First-principles data

1. CrSbP2O8 [P21/m]: r2SCAN+U shifted to the HSE06 gap long-wavelength refractive index 1.85, optical dielectric constant 3.42, refractive index at 589 nm 1.89, long-wavelength birefringence 0.079, birefringence Δn at 589 nm 0.086, reciprocal dispersive power 32
2. MoInSr2O6 [I4/mmm]: r2SCAN+U shifted to the HSE06 gap long-wavelength refractive index 2.12, optical dielectric constant 4.50, refractive index at 589 nm 2.18, long-wavelength birefringence 0.083, birefringence Δn at 589 nm 0.139, optical absorption edge at 1 μm⁻¹ (direct transitions only) 3.32 eV
3. PbNaB5O9 [P21/c]: r2SCAN shifted to the HSE06 gap + spin-orbit coupling long-wavelength refractive index 1.71, optical dielectric constant 2.91, refractive index at 589 nm 1.73, long-wavelength birefringence 0.044, birefringence Δn at 589 nm 0.046, reciprocal dispersive power 43
4. CsPaH2Br8 [P-1]: r2SCAN+rVV10 shifted to the HSE06 gap long-wavelength refractive index 1.86, optical dielectric constant 3.45, refractive index at 589 nm 1.92, long-wavelength birefringence 0.077, birefringence Δn at 589 nm 0.082, reciprocal dispersive power 18
5. Cs2VTe2Se [C2/m]: r2SCAN+rVV10 shifted to the HSE06 gap long-wavelength refractive index 2.28, optical dielectric constant 5.19, refractive index at 589 nm 2.71, long-wavelength birefringence 0.364, birefringence Δn at 589 nm 0.925, optical absorption edge at 1 μm⁻¹ (direct transitions only) 1.89 eV
6. filled skutterudite Fe4UP12: r2SCAN shifted to the HSE06 gap long-wavelength refractive index 4.17, optical dielectric constant 17.4, refractive index at 589 nm 5.12, optical absorption edge at 1 μm⁻¹ (direct transitions only) 1.49 eV, theoretical offset of the absorption onset above the band gap 0.41 eV, optical absorption edge at 10 μm⁻¹ (direct transitions only) 2.08 eV [lab value: electronic permittivity = 17 (filled skutterudite, cubic, single crystal, infrared reflectance with Kramers-Kronig analysis)]
7. ScBi2Rb3S6 [C2/m]: r2SCAN shifted to the HSE06 gap + spin-orbit coupling long-wavelength refractive index 2.67, optical dielectric constant 7.15, refractive index at 589 nm 3.16, long-wavelength birefringence 0.332, birefringence Δn at 589 nm 0.649, optical absorption edge at 1 μm⁻¹ (direct transitions only) 2.31 eV
8. BaCaVF7 [P21/c]: r2SCAN+U shifted to the HSE06 gap long-wavelength refractive index 1.52, optical dielectric constant 2.31, refractive index at 589 nm 1.53, long-wavelength birefringence 0.015, birefringence Δn at 589 nm 0.016, reciprocal dispersive power 82
9. PaCr2TlO8 [C2/m]: r2SCAN shifted to the HSE06 gap long-wavelength refractive index 2.03, optical dielectric constant 4.12, refractive index at 589 nm 2.20, long-wavelength birefringence 0.101, birefringence Δn at 589 nm 0.129, optical absorption edge at 1 μm⁻¹ (direct transitions only) 2.35 eV
10. C15H13NO4 [P-1]: r2SCAN+rVV10 shifted to the HSE06 gap long-wavelength refractive index 1.88, optical dielectric constant 3.54, refractive index at 589 nm 1.97, long-wavelength birefringence 0.404, birefringence Δn at 589 nm 0.518, reciprocal dispersive power 12
11. Na2Zn3(SeO3)4·2H2O [C2/c]: r2SCAN+rVV10 shifted to the HSE06 gap long-wavelength refractive index 1.75, optical dielectric constant 3.05, refractive index at 589 nm 1.77, long-wavelength birefringence 0.093, birefringence Δn at 589 nm 0.098, reciprocal dispersive power 40
12. KLuGe2O6 [C2/c]: r2SCAN shifted to the HSE06 gap long-wavelength refractive index 1.73, optical dielectric constant 3.01, refractive index at 589 nm 1.75, long-wavelength birefringence 0.035, birefringence Δn at 589 nm 0.036, reciprocal dispersive power 53
13. UKCs2Cl6 [Fm-3m]: r2SCAN+U shifted to the HSE06 gap long-wavelength refractive index 1.64, optical dielectric constant 2.70, refractive index at 589 nm 1.68, optical absorption edge at 1 μm⁻¹ (direct transitions only) 2.94 eV, theoretical offset of the absorption onset above the band gap 0.29 eV, optical absorption edge at 10 μm⁻¹ (direct transitions only) 3.21 eV
14. Bi2Y4S9 [P-3c1]: r2SCAN+rVV10 shifted to the HSE06 gap long-wavelength refractive index 2.69, optical dielectric constant 7.22, refractive index at 589 nm 2.94, long-wavelength birefringence 0.052, birefringence Δn at 589 nm 0.050, reciprocal dispersive power 7.9
15. Zr3Ba4O10 [I4/mmm]: r2SCAN shifted to the HSE06 gap long-wavelength refractive index 2.01, optical dielectric constant 4.03, refractive index at 589 nm 2.05, long-wavelength birefringence 0.022, birefringence Δn at 589 nm 0.024, reciprocal dispersive power 37
16. C6H8CaO7 [C2/m]: r2SCAN+rVV10 shifted to the HSE06 gap long-wavelength refractive index 1.80, optical dielectric constant 3.22, refractive index at 589 nm 1.90, long-wavelength birefringence 0.532, birefringence Δn at 589 nm 0.688, optical absorption edge at 1 μm⁻¹ (direct transitions only) 3.18 eV
17. C12H23PSe [P-1]: r2SCAN+rVV10 shifted to the HSE06 gap long-wavelength refractive index 1.72, optical dielectric constant 2.96, refractive index at 589 nm 1.74, long-wavelength birefringence 0.099, birefringence Δn at 589 nm 0.110, reciprocal dispersive power 42
18. Rb2Ac2USe6 [C2/m]: r2SCAN+rVV10 shifted to the HSE06 gap long-wavelength refractive index 2.06, optical dielectric constant 4.24, refractive index at 589 nm 2.13, long-wavelength birefringence 0.138, birefringence Δn at 589 nm 0.167, optical absorption edge at 1 μm⁻¹ (direct transitions only) 2.83 eV
19. Tc2NaCs3O8 [C2/m]: r2SCAN shifted to the HSE06 gap long-wavelength refractive index 1.85, optical dielectric constant 3.44, refractive index at 589 nm 1.70, long-wavelength birefringence 0.042, birefringence Δn at 589 nm 0.433, optical absorption edge at 1 μm⁻¹ (direct transitions only) 1.86 eV
20. In2Fr2As2O [C2/m]: r2SCAN+rVV10 shifted to the HSE06 gap long-wavelength refractive index 2.65, optical dielectric constant 7.01, refractive index at 589 nm 3.01, long-wavelength birefringence 0.399, birefringence Δn at 589 nm 0.661, optical absorption edge at 1 μm⁻¹ (direct transitions only) 1.52 eV
21. Hg2KCs3Cl8 [P-3m1]: r2SCAN+rVV10 shifted to the HSE06 gap long-wavelength refractive index 1.68, optical dielectric constant 2.82, refractive index at 589 nm 1.71, long-wavelength birefringence 0.078, birefringence Δn at 589 nm 0.085, reciprocal dispersive power 31
22. HgH2F5 [P1]: r2SCAN+rVV10 shifted to the HSE06 gap long-wavelength refractive index 1.73, optical dielectric constant 2.98, refractive index at 589 nm 1.88, long-wavelength birefringence 0.423, birefringence Δn at 589 nm 0.561, optical absorption edge at 1 μm⁻¹ (direct transitions only) 2.33 eV
23. YLa3Te6 [P21/c]: r2SCAN+rVV10 shifted to the HSE06 gap long-wavelength refractive index 2.91, optical dielectric constant 8.48, refractive index at 589 nm 3.53, long-wavelength birefringence 0.098, birefringence Δn at 589 nm 0.211, optical absorption edge at 1 μm⁻¹ (direct transitions only) 2.14 eV
24. Na2LiSc3Se6 [C2/m]: r2SCAN shifted to the HSE06 gap long-wavelength refractive index 2.52, optical dielectric constant 6.33, refractive index at 589 nm 2.75, long-wavelength birefringence 0.199, birefringence Δn at 589 nm 0.312, optical absorption edge at 1 μm⁻¹ (direct transitions only) 2.90 eV
25. C6H13NO4 [P2/c]: r2SCAN+rVV10 shifted to the HSE06 gap long-wavelength refractive index 1.51, optical dielectric constant 2.27, refractive index at 589 nm 1.52, long-wavelength birefringence 0.132, birefringence Δn at 589 nm 0.141, reciprocal dispersive power 64
26. Sn2PbCs2S4 [C2/m]: r2SCAN+rVV10 shifted to the HSE06 gap long-wavelength refractive index 2.74, optical dielectric constant 7.52, refractive index at 589 nm 3.15, long-wavelength birefringence 0.519, birefringence Δn at 589 nm 1.230, optical absorption edge at 1 μm⁻¹ (direct transitions only) 1.43 eV
27. Re2CoSr4O12 [R-3m]: r2SCAN+U shifted to the HSE06 gap long-wavelength refractive index 2.37, optical dielectric constant 5.62, refractive index at 589 nm 2.64, long-wavelength birefringence 0.027, birefringence Δn at 589 nm 0.042, optical absorption edge at 1 μm⁻¹ (direct transitions only) 2.32 eV
28. NH4CH2NS2 [Cc]: r2SCAN+rVV10 shifted to the HSE06 gap long-wavelength refractive index 1.88, optical dielectric constant 3.53, refractive index at 589 nm 1.94, long-wavelength birefringence 0.132, birefringence Δn at 589 nm 0.153, reciprocal dispersive power 19
29. CsCuHgSe2 [Cmme]: r2SCAN+rVV10 shifted to the HSE06 gap long-wavelength refractive index 2.44, optical dielectric constant 5.97, refractive index at 589 nm 2.69, long-wavelength birefringence 0.087, birefringence Δn at 589 nm 0.132, optical absorption edge at 1 μm⁻¹ (direct transitions only) 2.70 eV
30. KPb2YBr8 [P2/m]: r2SCAN shifted to the HSE06 gap + spin-orbit coupling long-wavelength refractive index 2.01, optical dielectric constant 4.04, refractive index at 589 nm 2.11, long-wavelength birefringence 0.053, birefringence Δn at 589 nm 0.059, reciprocal dispersive power 13
31. CoRe2O8 [P-3m1]: r2SCAN+U+rVV10 shifted to the HSE06 gap long-wavelength refractive index 2.00, optical dielectric constant 4.01, refractive index at 589 nm 2.07, long-wavelength birefringence 0.016, birefringence Δn at 589 nm 0.024, reciprocal dispersive power 22
32. Al2BaTe4 [P4/nbm]: r2SCAN+rVV10 shifted to the HSE06 gap long-wavelength refractive index 2.54, optical dielectric constant 6.45, refractive index at 589 nm 2.74, long-wavelength birefringence 0.160, birefringence Δn at 589 nm 0.207, optical absorption edge at 1 μm⁻¹ (direct transitions only) 3.20 eV